According to r2SCAN+rVV10, TaSe3 (space group P21/m) (at 300 K) has a 50% quantile of the κ_L-weighted phonon frequency distribution for a 100 nm grain size of 57 1/cm and a 90% quantile of the κ_L-weighted phonon frequency distribution for a 100 nm grain size of 153 1/cm. At the DFT-r2SCAN level, hexagonal barium vanadium sulfide (space group P6_3/mmc, no. 194) shows a μ_0M_s of 0.10 T and a spin polarization ratio at the Fermi level of 97 %. Experiment gives InTe (P63/mmc) a band gap of 2.1 eV (film, 1 layer, scanning tunnelling spectroscopy) and a band gap of 1.8 eV (film, 2 layers, scanning tunnelling spectroscopy). At the DFT-HSE06 level, InTe (indium monotelluride) (space group P6_3/mmc, no. 194) shows a calculated minimum direct band gap of 0.92 eV and a calculated energy gap including spin-orbit interaction of 0.81 eV. According to HSEsol, a neutral Cu-on-S antisite in Cu3VS2Te2 (space group Cmm2) (32-atom cell) has a calculated maximum gap around the Fermi energy of 0.823 eV, a calculated energy of the lowest unoccupied state relative to the highest occupied state of 0.823 eV, a cell spin magnetic moment of 1 μB and a largest on-site spin moment of 1.166 μB. According to r2SCAN+rVV10, Rb2NaP (space group P6_3/mmc, no. 194) has a vibrational free energy at 50 K of 19 meV atom⁻¹, a vibrational free energy at 100 K of 12 meV atom⁻¹, a vibrational free energy at 200 K of -17 meV atom⁻¹, a vibrational free energy at 298 K of -58 meV atom⁻¹, a vibrational free energy at 600 K of -227 meV atom⁻¹ and a vibrational free energy at 1000 K of -510 meV atom⁻¹. At the DFT-r2SCAN level, Eu2Tc2O7 pyrochlore shows a Eu 5d contribution to N(E_F) in states per eV per Eu atom of 0.048, a Eu 4f contribution to N(E_F) in states per eV per Eu atom of 3.34, a Tc 4d contribution to N(E_F) in states per eV per Tc atom of 0.37 and an O 2p contribution to N(E_F) in states per eV per O atom of 0.15. At the DFT-r2SCAN level, CuSbS (space group Pmn21) shows a plasma frequency of 4.12 eV, a Fermi velocity v_F (rms) of 6.02 ×10⁵ m/s, a figure of merit ρ_0λ of 19.0 ×10⁻¹⁶ Ω m², a minimum plasma frequency of 3.12 eV, a largest intraband plasma frequency of 4.93 eV and a ρ_0λ along the best axis of 14.8 ×10⁻¹⁶ Ω m². At the DFT-r2SCAN level, ZrPtGa (space group P-62m, no. 189) (in the unit cell of ZrFeGa) shows a DOS near E_F (about ±0.2 eV) of 0.272 states/eV per atom. At the DFT-r2SCAN level, CaBi2O4 (space group Imma, no. 74) shows a calculated energy band gap of 1.95 eV. According to r2SCAN+U, Sr7Mn4O15 (space group P2_1/c, no. 14) has a root-mean-square displacement of Sr along one axis at 298 K of 0.083 angstrom, a root-mean-square displacement of Mn along one axis at 298 K of 0.059 angstrom and a root-mean-square displacement of O along one axis at 298 K of 0.088 angstrom. According to DFT-r2SCAN, HfAsTe (space group Immm, no. 71) has an E_form of -0.90 eV per atom. According to DFT-HSE06, an oxygen vacancy defect (Vac_O) in melt-quenched amorphous O0.6Al0.4 (remark: this method failed its lab check; a learned potential made the glass; often metastable) has a standard deviation over sites of the 0/-1 transition level above the valence band edge of 0.24 eV. At the DFT-r2SCAN level, the (0001) surface of Mg3Ir (space group P63cm) (ending in 3 Mg over Mg and, on the other side, ending in 3 Mg over 2 Mg) shows a mean surface energy γ of 1.01 J m-2 and a mean tensile surface stress τ (in-plane average) of 1.8 N/m. According to DFT-HSE06, a (110)-oriented MgRhNiIn surface (space group F-43m, no. 216) (d_slab = 6.6 Å) (remark: doubtful: it includes the strain energy of another functional's geometry) has a specific surface energy of 1.35 J m-2. At the DFT-r2SCAN level, EuGe (space group Cmcm, no. 63) shows an imaginary part of the interband dielectric function at 3 eV of 12 and an imaginary part of the interband dielectric function at 5 eV of 7.9. At the r2SCAN+rVV10 level, Fm-3m Ag(110) on I-42d ZnSiAs2(101) (remark: this method failed a lab check: work of separation) shows a W_sep of 1.04 J m-2. According to r2SCAN with HSE06 band edges, a magnesium vacancy defect (Vac_Mg) in Li2MgBr4 (space group Cmmm, no. 65) (under the most favorable growth conditions for the defect) has a defect formation energy of the +3 charge state for E_F at the valence band edge of 2.23 eV, a defect formation energy of the +2 charge state for E_F at the valence band edge of 2.19 eV, a defect formation energy of the +1 charge state for E_F at the valence band edge of 2.83 eV, a defect formation energy of the -1 charge state for E_F at the valence band edge of 4.51 eV and a defect formation energy of the -2 charge state for E_F at the valence band edge of 6.62 eV. According to DFT-PBEsol, a (101) film of VMo4Si3 (about 11 Å thick (on the ordered crystal's own axes), with W for the outermost Mo) has a DOS near E_F (about ±0.2 eV) of 0.840 states/eV per atom. At the DFT-r2SCAN level, Ta2Fe3Ga (space group P6_3/mmc, no. 194) shows a maximum local magnetic moment of 2.24 μB, a μ_0M_s of 0.00 T, a Fermi-level spin polarization magnitude of 0.00 % and an energy change from FM to the most stable non-FM ordering of -21 meV per magnetic atom. At the DFT-r2SCAN level, the (11-1) surface of Bi5Ti2O12 (space group C2/m) (ending in Bi over 3 O) shows an average surface stress (f_xx + f_yy)/2 (positive in tension) of 0.2 N/m. At the r2SCAN+U level, a neutral tin vacancy defect (Va_Sn) in SnVO2 (space group C2/m, no. 12) (tin chemical potential at its upper limit) shows a ΔE_f of -0.42 eV. At the DFT-r2SCAN level, a nitrogen vacancy defect complexed with an oxygen atom occupying a nitrogen lattice site (Vac_N–O_N) in wurtzite aluminum nitride (space group P6_3mc, no. 186) shows a (+2/+1) defect level above the top of the valence band of 2.86 eV, a (+1/0) defect level above the top of the valence band of 3.43 eV, an acceptor ionization energy (0/-1) of 4.01 eV and a (-1/-2) defect level above the top of the valence band of 4.68 eV. According to vdW-DF-cx, Sc4O4(OH)2S (space group R-3m, no. 166) has a net magnetization of 0.00 μ_B/atom. At the r2SCAN+rVV10 level, C16H15N5O (space group P-1) shows a mean C Bader volume of 9.9 Å³, a mean H Bader volume of 6.4 Å³, a mean O Bader volume of 18.2 Å³ and a mean N Bader volume of 11.6 Å³. According to DFT-r2SCAN, MnTi2S4 (space group R3m) has a density of states at the Fermi energy of 0.27 per eV per atom. At the DFT-r2SCAN level, La2RhCuZn4 (space group Amm2, no. 38) shows a stiffness matrix element C44 of 15.3 GPa, a stiffness matrix element C55 of 28.5 GPa and a stiffness matrix element C66 of 58.7 GPa. At the r2SCAN+rVV10 level, a (103)-oriented Li4CuGa2SbS8 surface (space group P-42m, no. 111) (remark: may be polar) shows a specific surface energy of 0.66 J m-2. According to DFT-HSE06, a (110)-oriented SrPt2In3 surface (space group Cmcm, no. 63) (d_slab = 20.2 Å) (remark: doubtful) has a DOS near E_F (about ±0.2 eV) of 0.306 states/eV per atom. According to DFT-r2SCAN, Y2AsP (space group R-3m, no. 166) has a real relative permittivity (n² − k²) at 633 nm of 8.0 and an imaginary permittivity ε″ at 633 nm of 10. At the DFT-r2SCAN level, Mg2Co3Sb (space group R-3m, no. 166) shows a normalized volume derivative of the magnetic moment, (V/M)(dM/dV) of 0.78 and a B of 103 GPa. At the r2SCAN+U level, Cu2NiGeO4 (space group P2/m, no. 10) shows an energy above the convex hull of 6 meV atom⁻¹ and a mass density of 6.21 g cm⁻³. At the AM05 level, TiNbGe2Si2 (space group F222, no. 22) shows a DOS near E_F (about ±0.2 eV) of 0.276 states/eV per atom.